compound & space group & case & experiment & functional & calculated E_g [eV] \\
\hline
fluorite-type SrF2 & - & - & - & PBEsol & 6.87 \\
Cs2Ag2MnCl6 & C2/m & - & - & HSE06 & 3.56 \\
LiGaC & P63/mmc & - & - & GW (G0W0@PBE) & 1.57 \\
L12 Ni3In & - & [001] axis strained uniaxially by +1.2% & unstrained Ni3In (P63/mmc): band gap = 0 eV (a metal, no gap) & r²SCAN & 0.00 \\